| formula | space group | observed | theory | remark | ΔHf [eV per atom] |
|---|---|---|---|---|---|
| Zr-Rh compound ZrRh | Cmcm | - | r2SCAN+rVV10 | - | -0.87 |
| Sr2NiIrO6 (strontium nickel iridium oxide) | I4/m | - | DFT (r2SCAN) | - | -1.94 |
| Ba3Cu2As4 (barium copper arsenide) | C2/m | - | r2SCAN+rVV10 | - | -0.94 |
| PI3 | P6_3 | formation enthalpy -59.32 kJ/mol | DFT (r2SCAN) | - | -0.08 |
| Rb-Mg-Bi compound RbMg4Bi3 | P4/mmm | - | DFT (PBEsol) | - | -0.36 |
| LaBiPdS5 (lanthanum bismuth palladium sulfide) | P2_1/c | - | r2SCAN+rVV10 | - | -0.99 |
| MnMoP2 (manganese molybdenum phosphide) | P6_3/mmc | - | DFT (PBEsol) | - | -0.69 |
| LiNi2IO6 | R3 | - | DFT-LDA | doubtful: it includes the strain energy of another functional's geometry | -1.09 |
| La2Te3 (lanthanum telluride) | R-3c | La2Te3 (I-43d): formation enthalpy -784.9 kJ/mol, or -1.627 eV/atom | r2SCAN+rVV10 | - | -1.75 |
| MgZrO3 | R-3c | - | MACE-MPA-0+D3(BJ) (machine-learned potential) | - | -3.18 |
| CuAg | P-3m1 | - | r2SCAN+SOC | - | 0.12 |
| BaHfAs2O8 | P-3 | - | DFT (r2SCAN) | - | -2.45 |
| β-SrCN2 | R-3m | SrCN2 (phase not stated): formation enthalpy -72.5 kcal/mol (298 K) | SCAN | - | -0.97 |
| Au-Cu compound Au3Cu7 | C2/m | - | vdW-DF | doubtful: it includes the strain energy of another functional's geometry | 0.02 |
| V3CrAl2C2 (vanadium chromium aluminum carbide) | P3m1 | - | DFT-LDA | doubtful: it includes the strain energy of another functional's geometry | -0.47 |
| MnV2O5 (manganese vanadium oxide) | Cmcm | - | r2SCAN+U | - | -2.37 |
| V-W compound VW7 | R-3m | - | DFT (r2SCAN) | - | -0.05 |
| SrPd4Ge12 (strontium palladium germanide) | Im-3 | - | DFT (r2SCAN) | - | -0.20 |
| BaCaPtSi3 (barium calcium platinum silicide) | Fmmm | - | DFT (r2SCAN) | - | -0.76 |
| Mg-Pd-In compound Mg7Pd2In2 | Immm | - | DFT (r2SCAN) | - | -0.33 |
| Cu2HgSnS3Se | Cm | - | TPSS | doubtful: it includes the strain energy of another functional's geometry | -0.23 |
| Sc3SiC3 | Cmcm | - | DFT (r2SCAN) | - | -0.61 |
| Rh24SiB23 | P-3m1 | - | DFT (r2SCAN) | - | -0.43 |
| Y3AlN | Pm-3m | - | DFT (r2SCAN) | - | -1.10 |